Computed values

potassium scandium fluoride KSc$_2$F$_7$ in No. 65, Va$_{\mathrm{F}}$, Wyckoff 8q, x = 0.19, y = 0.14, z = 0.5; HSE06 (remark: further charges may be stable); donor level (+/0) above E$_v$: 7.50 eV; donor level (+/0) below E$_c$: 0.84 eV; acceptor level (0/−) above E$_v$: 8.33 eV; acceptor level (0/−) below E$_c$: 0.01 eV
Sr2ScO3F in P4/nmm, electrons; HSE06 with spin–orbit coupling; highest power factor normalised by the relaxation time at 300 K: 2.8 ×10¹⁰ W/(m K² s); highest power factor normalised by the relaxation time at 600 K: 7.6 ×10¹⁰ W/(m K² s); highest power factor normalised by the relaxation time at 900 K: 12 ×10¹⁰ W/(m K² s)
FeCuC$_5$N$_6$O in No. 107, -1.2% (001) biaxial strain; DSH; net spin moment: 0.07 μB per atom
magnesium cadmium tin phosphide MgCdSn$_2$P$_4$ in No. 82, 600 K; r2SCAN+rVV10; heat-carrier mean free path (median): 140 nm; median heat-carrier speed: 2.3 km s⁻¹; κ-weighted median phonon relaxation time: 50 ps
Nd$_4$Mg$_3$Co$_2$ intermetallic in No. 10; r²SCAN; stiffness coefficient c$_{44}$: 32.4 GPa; stiffness coefficient c$_{55}$: 27.5 GPa; stiffness coefficient c$_{66}$: 25.9 GPa; stiffness coefficient c$_{15}$: 3.5 GPa; stiffness coefficient c$_{25}$: 2.3 GPa; stiffness coefficient c$_{35}$: -0.7 GPa
SiS2 in P63mc; HSE06+D3; formation energy from the elements: -0.71 eV atom⁻¹; vs observed: SiS2 (Ibam): formation enthalpy -250 kJ/mol (298 K, thermochemical tables)
GdPtSbO6 in P312; r²SCAN; EFG V$_{zz}$ (Gd): -8.92 ×10²¹ V/m²; asymmetry parameter of the electric field gradient at Gd: 0.00; magnitude of the Gd quadrupole coupling constant: 274 MHz; highest pure quadrupole resonance frequency of gadolinium: 137 MHz; EFG V$_{zz}$ (Sb): 6.18 ×10²¹ V/m²; asymmetry parameter of the electric field gradient at Sb: 0.00
8H-carborundum, B$_{\mathrm{C}}$, 2b position, fractional coordinates 1/3, 2/3, 0.22; r2SCAN with HSE06 band edges; donor level (+/0) above E$_v$: 0.38 eV; donor level (+/0) below E$_c$: 2.28 eV; acceptor level (0/−) above E$_v$: 0.90 eV; acceptor level (0/−) below E$_c$: 1.76 eV; vs observed: SiC (6H, P63mc): defect level above the valence band 0.27 eV (for B, acceptor, hexagonal site), defect level above the valence band 0.3 eV (for B, acceptor, shallow level)
(100) Bi$_2$(TeO$_4$)(TeO$_3$)$_2$ surface in No. 15; r²SCAN; surface energy σ: 0.44 J m-2
Ba$_3$AlO$_4$F in No. 62; r²SCAN; high-frequency dielectric constant: 3.39; ionic dielectric constant ε$_{ion}$: 12.3; index of refraction (n): 1.84; birefringence Δn: 0.031; optical reflectivity at photon energies below E$_g$: 0.088; electronic polarizability: 16.3 Å³ per formula unit
strontium platinum gold arsenide Sr$_2$Pt$_4$AuAs$_3$ in No. 115; r²SCAN; EFG V$_{zz}$ (Sr): 0.69 ×10²¹ V/m²; magnitude of the Sr quadrupole coupling constant: 5.12 MHz; highest pure quadrupole resonance frequency of strontium: 0.850 MHz
lithium copper chloride Li$_6$CuCl$_8$ in No. 139; r2SCAN+U; mean Bader charge on lithium atoms: 0.91 e; mean Bader charge on copper atoms: 1.03 e; mean Bader charge on chlorine atoms: -0.81 e
Sr$_2$CN$_2$F$_2$ in No. 164, -1% uniaxial strain parallel to [1$\bar{1}$00]; optB88-vdW; cell volume per atom: 16.8 A^3/atom
Y2Fe2In in Cmmm; SevenNet-l3i5 (machine-learned potential); frequency of the lowest Γ-point optical mode (negative values denote imaginary frequencies): 82.16 1/cm
iron platinum selenide FePtSe in No. 164; rev-vdW-DF2; cell volume per atom: 17.4 A^3/atom
Fm-3m Rh(110) on F-43m AgI(110); r2SCAN+rVV10 with HSE06 band edges (remark: this method failed a lab check: a barrier's change between two metals on one substrate); n-type SBH: 2.16 eV; p-type SBH: 0.11 eV
chromium silver germanide CrAgGe$_2$ in No. 38; r²SCAN; cell volume per atom: 18.9 A^3/atom
iridium ruthenium oxide Ir$_3$RuO$_8$ in No. 71; r²SCAN; maximum first-shell bond length around ruthenium: 1.986 Å
CdGaPS in No. 160, self-trapped electron polaron; r²SCAN (remark: no self-trapped carrier was found); trapping energy: 0.00 eV
CaIrGaZn intermetallic in No. 160; PET-OMAD-S (machine-learned potential); cell volume per atom: 20.3 A^3/atom
Ti$_6$Al$_7$ intermetallic in No. 166; r²SCAN; maximum local spin magnetic moment μ$_{spin}$ within a sphere: 0.41 μB
(In$_2$O$_3$)$_{0.518}$(Ga$_2$O$_3$)$_{0.268}$(SnO$_2$)$_{0.214}$ glass; r2SCAN+rVV10 (remark: a learned potential made the glass; this method failed its lab check; its conductivities tend to be low); κ$_{AF}$(300 K): 0.788 W/(m K); 300 K thermal diffusivity: 0.314 mm²/s
Cd$_4$OF$_6$ in No. 137; r²SCAN; K$_0$: 106 GPa
Ni$_2$InSbO$_6$ in No. 146; HSE06; calculated E$_g$: 2.95 eV
barium indium titanium selenide Ba$_2$InTiSe$_5$ in No. 36; r2SCAN+rVV10; K$_0$: 43 GPa
AgSO$_4$ (silver(II) sulphate) in No. 62; r²SCAN; shear modulus of elasticity: 19 GPa; elastic modulus: 50 GPa
chromium molybdenum oxide CrMoO$_3$ in No. 148; r2SCAN+U shifted to the HSE06 gap; index of refraction at 589 nm for light polarized perpendicular to the c-axis: 2.70; refractive index n$_c$ at 589 nm: 2.73
MgMnAsO6 in P-31c; r2SCAN+U; K$_0$: 149 GPa
rhodium (111) in contact with zirconia (001) (baddeleyite structure); r2SCAN+rVV10 (remark: this method failed a lab check: a work of adhesion's change between two substrates); work of separation: 1.58 J m-2; work of adhesion (lesser of the work of separation and twice the metal surface energy): 1.58 J m-2; equilibrium wetting angle θ$_{eq}$: 114 degrees
gallium chromium telluride GaCr$_4$Te$_8$ in No. 216; r²SCAN; shear modulus of elasticity: 15 GPa; elastic modulus: 41 GPa
magnesium zinc oxide Mg$_4$ZnO$_5$ in No. 166, +0.8% (0001) biaxial strain; HSE06+BSE; lowest direct exciton binding energy: 0.639 eV; refractive index at 589 nm including excitonic effects: 1.869
In$_5$GaN$_2$As$_4$ in No. 8, -2% (010) biaxial strain; GGA-PBEsol; cell volume per atom: 22.1 A^3/atom